Calculated properties

orthorhombic gallium(III) sulfide [Pmmn]
functional: HSE06
theoretical E_g^dir: 2.93 eV
expt.: Ga2S3 (Cc): band gap = 2.8 eV

monoclinic Li3Be2I7 [C2]
functional: HSE06
theoretical E_g^dir: 4.76 eV
theoretical E_g (with SOC): 4.41 eV

rhombohedral Ra2SrMoO6 [R-3]
functional: r²SCAN
theoretical E_g^dir: 2.59 eV

hexagonal BaPb2F6 [P-62m]
functional: PBE0
theoretical E_g^dir: 5.51 eV
theoretical E_g (with SOC): 4.89 eV
density: 7.42 g/cm^3
energy relative to competing phases: 50 meV/atom

monoclinic calcium amidoborane [C2]
functional: HSE06
theoretical E_g^dir: 5.81 eV

perovskite-type rubidium niobate [Amm2]
functional: HSE06
theoretical E_g^dir: 4.66 eV

orthorhombic dithallium tritelluride [Immm]
functional: HSE06
theoretical E_g^dir: 0.64 eV
expt.: Tl2Te3 (C2/c): band gap = 0.7 eV (single crystal, conductivity and Hall effect)

monoclinic LiLa2AsO6 [C2/m]
functional: HSE06
theoretical E_g^dir: 5.61 eV

Sr2PI [R-3m]
functional: HSE06
theoretical E_g^dir: 2.38 eV

RbScO2 [P63/mmc]
functional: HSE06
theoretical E_g^dir: 5.56 eV

KTl2AlF6 [Fm-3m]
functional: HSE06
theoretical E_g^dir: 5.86 eV

Ba3BiCrO3 [P63/m]
functional: r²SCAN
theoretical E_g^dir: 1.65 eV

orthorhombic tungsten difluoride dioxide [Cmcm]
functional: LDA
theoretical E_g^dir: 3.72 eV

KCrSe2 [R-3m]
functional: HSE06
theoretical E_g^dir: 2.17 eV

monoclinic aluminum oxyfluoride [P2_1/c], ISPIN = 1
functional: HSE06+D3
theoretical E_g^dir: 7.66 eV
density: 3.66 g/cm^3

boron oxide-I
functional: HSE06
theoretical E_g^dir: 8.71 eV